DFT results

SrAl2O4 (space group P21)
functional: r2SCANh
calculated band gap Eg: 5.79 eV
experimental value: optical gap 6.5 eV (onset of fundamental absorption in VUV spectra)

cubic Hf3N4 (space group I-43d), -1.5% uniaxial strain along [110]
functional: HISS
calculated band gap Eg: 2.40 eV
experimental value: unstrained Hf3N4 (cubic Th3P4 type, I-43d): band gap 1.8 eV (nearly direct; spectroscopy combined with theory, soft X-ray spectroscopy)

RbCaSbI6 (space group P312)
functional: HSE06 hybrid DFT
calculated band gap Eg: 3.23 eV

ilmenite-type CuVO3 (space group R-3)
functional: DD-RSH-CAM
calculated band gap Eg: 2.10 eV

NaPa2UO8 (space group F222)
functional: HSE06 hybrid DFT
calculated band gap Eg: 3.05 eV

CdZnCo2F8 (space group Cmmm)
functional: HSE06 hybrid DFT
calculated band gap Eg: 4.16 eV

C22H8F8 (space group P-1)
functional: HSE06 hybrid DFT
calculated band gap Eg: 3.43 eV

Zn2As2O7 (space group C2/m)
functional: PBEsol0
calculated band gap Eg: 4.63 eV

SrSnIrO6 (space group P-31c)
functional: HSE06 hybrid DFT
calculated band gap Eg: 1.86 eV

KFeNbTe3 (space group P21/m)
functional: HSE06 hybrid DFT
calculated band gap Eg: 0.23 eV

Nb3TaMo4 (space group P4/mmm)
functional: HISS
calculated band gap Eg: 0.00 eV

Cd4Te3Se (space group P-43m), -1.6% biaxial strain in the (001) plane
functional: PBEsol+D3
calculated band gap Eg: 0.45 eV